Calculated properties

At the DFT (r2SCAN) level, rhombohedral TlZnRhSe₃ in R3m, no. 160 shows a volume of 23 Å³/atom.

Experimentally, unstrained PbS (Fm-3m) has a volume of 26.06 Å³/atom (250 K, diffraction). At the DFT (r2SCAN) level, galena (PbS) ((111)-plane biaxial strain: -2%) shows a volume of 26 Å³/atom.

According to TM, rhombohedral HgInPSe in R3m, no. 160 has a volume of 27 Å³/atom.

Experiment gives unstrained PtGe2 (Pnnm) a volume of 17.39 Å³/atom (diffraction). At the HSE12 level, orthorhombic PtGe₂ in Pnnm, no. 58 (uniaxial [001] strain of +3.6%) shows a volume of 18 Å³/atom.

At the r²SCAN+SOC level, Y6C3Se2S in C2/m (at 4.5 GPa) shows a volume of 19 Å³/atom.

At the DFT (r2SCAN) level, tetragonal Pd₉AuGa₂ in P4/mmm, no. 123 shows a volume of 15 Å³/atom.

At the r²SCAN+rVV10 level, monoclinic Nb₂PtSe₂S₄ in C2/m, no. 12 shows a volume of 20 Å³/atom.

At the DFT (r2SCAN) level, tetragonal Dy₅Ni₂Sb in I4/mcm, no. 140 shows a volume of 24 Å³/atom.

At the DFT (r2SCAN) level, Li6NI2F in Pmmn shows a volume of 18 Å³/atom.

At the PET-OMat-S (machine-learned potential) level, orthorhombic Co₄AlIn₂Ge in Pmmm, no. 47 shows a volume of 14 Å³/atom.

According to DFT (r2SCAN), tetragonal YZrCu₄Si₄ in P4/mmm, no. 123 has a volume of 15 Å³/atom.

According to r²SCAN+rVV10, rhombohedral Rb₃Np₃VS₈ in R3̄m, no. 166 has a volume of 28 Å³/atom.

According to DFT (LDA), tetragonal PdIrGeSi in P4mm, no. 99 has a volume of 14 Å³/atom.

At the r²SCAN+rVV10 level, monoclinic Cs₄CuO₂ in C2/m, no. 12 shows a volume of 42 Å³/atom.

According to DFT (r2SCAN), tetragonal CmMnSbO in P4/nmm, no. 129 has a volume of 20 Å³/atom.

According to DFT (r2SCAN), rhombohedral Y₂Fe₃Al in R3̄m, no. 166 has a volume of 18 Å³/atom.

Experiment gives unstrained NaZn4As3 (R-3m) a volume of 20.61 Å³/atom (200 K, diffraction). At the DFT (r2SCAN) level, rhombohedral NaZn₄As₃ in R3̄m, no. 166 (uniaxial [112̄0] strain of -1.6%) shows a volume of 20 Å³/atom.

At the DFT-PBEsol level, tetragonal Lu₃GaAlN₅ in I4mm, no. 107 shows a volume of 12 Å³/atom.

Measurements on CaZrO3 (Pm-3m) find a volume of 12.99 Å³/atom (diffraction). According to rigid-ion Morse (force field), rhombohedral CaZrO₃ in R3c, no. 161 has a volume of 13 Å³/atom.

At the DFT-PBEsol level, Sc2AgAl in P4/mmm shows a volume of 19 Å³/atom.

As measured, CsSnCl3 (Pm-3m) has a volume of 33.35 Å³/atom (diffraction). According to B3LYP, cubic CsSnCl₃ in Pm3̄m, no. 221 has a volume of 37 Å³/atom.

At the DFT (r2SCAN) level, tetragonal Ba₃Y₂O₅F₂ in I4/mmm, no. 139 shows a volume of 18 Å³/atom.

At the r²SCAN+rVV10 level, triclinic PbCeCu₂Cl₈ in P1̄, no. 2 shows a volume of 26 Å³/atom.

According to DFT (r2SCAN), cubic Na₇O₂(PO₄) in P2₁3, no. 198 has a volume of 13 Å³/atom.

According to PET-MAD-S 1.6+D3(BJ) (machine-learned potential), orthorhombic ordered In₀.₇₅Ga₀.₂₅Sb in Amm2, no. 38 has a volume of 33 Å³/atom.

At the DFT (r2SCAN) level, tetragonal Hf₂TaN₃ in I4/mmm, no. 139 shows a volume of 11 Å³/atom.

At the MACE-MPA-0 (machine-learned potential) level, cubic ScAuLiAl in F4̄3m, no. 216 shows a volume of 17 Å³/atom.

According to r²SCAN+rVV10, monoclinic LiSn₂As₃ in Cc, no. 9 has a volume of 26 Å³/atom.

When Li3TaO4 (C2/c) is measured, the volume is 9.43 Å³/atom (293 K, diffraction). At the DFT (r2SCAN) level, beta-Li₃TaO₄ in C2/c, no. 15 shows a volume of 9 Å³/atom.

At the DFT (r2SCAN) level, trigonal Pd₉Al₂Sn in P3̄m1, no. 164 shows a volume of 15 Å³/atom.

At the DFT (LDA) level, tetragonal VAl₂ in I4/mmm, no. 139 (remark: not the ground state; doubtful) shows a volume of 14 Å³/atom.

At the rev-vdW-DF2 level, Zr2SSeTe2 in P3m1 (-0.5% uniaxial strain along [11-20]) shows a volume of 27 Å³/atom.